Benchmark for VTe2 (C2/m)

Volume: calculated: r2SCAN meta-GGA 27.73 Å³/atom; r²SCAN+rVV10 25.88 Å³/atom | lab: 24.47 Å³/atom (diffraction)
Heat capacity at 300 K: calculated: r²SCAN+rVV10 74.1 J/(K mol VTe2) | lab: 74.37 J/(mol K) (heat capacity, 298.15 K, calorimetry)